Simulation summary

In experiments on unstrained InP (cubic (-43m), F-43m), the band gap is 1.35 eV. At the GW (G0W0 from LDA) level, InP (-1.5% uniaxial strain parallel to [001]) shows a computed minimum direct energy gap of 1.224 eV. Experiment gives bulk SiO2 (P42/mnm) an optical gap of 8.75 eV (single crystal, 290 K, optical absorption threshold). According to GGA-PBEsol, the (0001) surface of α-quartz SiO2 (P3221) (16.4 Å film) has a computed minimum direct energy gap of 3.830 eV.